Simulation summary

InGaMo2O8 in P-3m1 was studied in SCAN, where its volume equals 16.4 Å³ per atom.
Within DFT-r2SCAN, chalcopyrite LiInS2 is found to have a volume of 22.8 Å³ per atom. When LiInS2 (Pna21) is measured, the volume is 22.43 Å³/atom (diffraction).